Table 3. Electron affinity of some elements
Element	EA (kJ/mol)
cerium (Ce)	58
thallium (Tl)	31